First-principles data

r²SCAN gives Sc4RuGa12 (space group Im-3m) a bulk modulus B0 of 97 GPa. PET-OMat-S (machine-learned potential) gives YCrCo6 (space group P4/mmm) a bulk modulus B0 of 121 GPa. r2SCAN+U gives Na2MnF5 (space group P21/c) a bulk modulus B0 of 44 GPa. r2SCAN+rVV10 predicts that Na8SnSb4 (space group Fd-3m) has a bulk modulus B0 of 22 GPa. r2SCAN+rVV10 gives NaMgF3 (space group Cmcm) a bulk modulus B0 of 75 GPa. As measured, it has a bulk modulus of 54 GPa (powder, high-pressure XRD equation of state extrapolated to zero pressure). DFT-LDA gives CuGa3As2Se2 (space group P-4m2) a bulk modulus B0 of 74 GPa. r2SCAN+U predicts that spinel ZnMn2O4 has a bulk modulus B0 of 157 GPa. Experiment gives it a bulk modulus of 197 GPa (powder, high-pressure X-ray diffraction). r²SCAN gives Sc2ZrO (space group Cmmm) a bulk modulus B0 of 92 GPa. rVV10 predicts that CuSiS3 (space group Pmma) has a bulk modulus B0 of 31 GPa. r²SCAN gives Ca3Ga4Si2 (space group C2/m) a bulk modulus B0 of 60 GPa. GGA-PBEsol gives K2PdS2 (space group Pbam) a bulk modulus B0 of 35 GPa. MACE-MPA-0 (machine-learned potential) predicts that CrGeS2 (space group R-3m) (remark: not the ground state) has a bulk modulus B0 of 42 GPa. r²SCAN gives Ca3Pt6SiB2 (space group R-3m) a bulk modulus B0 of 149 GPa. r²SCAN gives Ba3Sb2O8 (space group R-3m) a bulk modulus B0 of 73 GPa. r²SCAN gives LaIn3S6 (space group P21/m) a bulk modulus B0 of 68 GPa. r²SCAN predicts that MgPd5Se (space group P4/mmm) has a bulk modulus B0 of 140 GPa. r²SCAN predicts that Sr2GaIrO6 (space group P21/c) has a bulk modulus B0 of 177 GPa. GGA-PBEsol predicts that Zr2Ta3C4Bi2 (space group P-3m1) has a bulk modulus B0 of 109 GPa. r2SCAN+rVV10 gives delta-GeS2 (space group I41/acd) a bulk modulus B0 of 18 GPa. Measurements on GeS2 (amorphous) find a bulk modulus of 13.5 GPa. r2SCAN+rVV10 predicts that ThTa2O7 (space group Imma) has a bulk modulus B0 of 159 GPa. HSE predicts that cubic Laves phase CaAl2 has a bulk modulus B0 of 58 GPa. As measured, it has a bulk modulus of 47 GPa. GGA-PBEsol predicts that Ca4ReN4 (space group P-1) has a bulk modulus B0 of 100 GPa. MACE-MPA-0 (machine-learned potential) predicts that MnPtSn (space group F-43m) (fixed UPtSn cell) has a bulk modulus B0 of 35 GPa. r²SCAN predicts that NaTaN2 (space group R-3m) has a bulk modulus B0 of 148 GPa. r2SCAN+rVV10 gives C12H8MnN2O4 (space group C2/c) a bulk modulus B0 of 25 GPa. r²SCAN gives CaNbO3 (space group P-1) a bulk modulus B0 of 139 GPa. SevenNet-l3i5+D3(BJ) (machine-learned potential) gives ordered Ba0.25Ca0.75Te (space group Cmmm) a bulk modulus B0 of 39 GPa. r2SCAN+rVV10 gives Fe2NiPdAl4 (space group P4/mmm) a bulk modulus B0 of 155 GPa. r2SCAN+rVV10 gives Li2BeI4 (space group I-42m) a bulk modulus B0 of 14 GPa. r²SCAN predicts that CaLaZn3 (space group Cmcm) has a bulk modulus B0 of 42 GPa. r2SCAN+rVV10 predicts that BaIrAs (space group P213) has a bulk modulus B0 of 91 GPa. r²SCAN predicts that La3Ga2Al4 (space group C2/m) has a bulk modulus B0 of 67 GPa.